Computed values

Crystal; Symmetry; Case; measured; Method; Result
rhombohedral potassium lanthanum sulfide; R-3m, no. 166; -; KLaS2 (R-3m): band gap 3.82 eV (doped, band edge in photoluminescence excitation); r2SCAN; r2SCAN E_g w/o SOC 2.99 eV
orthorhombic CoPd2Se2; Ibam, no. 72; (010) slab, Se termination above Pd; -; r2SCAN; perpendicular relaxation of the outermost selenium atoms away from the slab's central plane 0.05 angstrom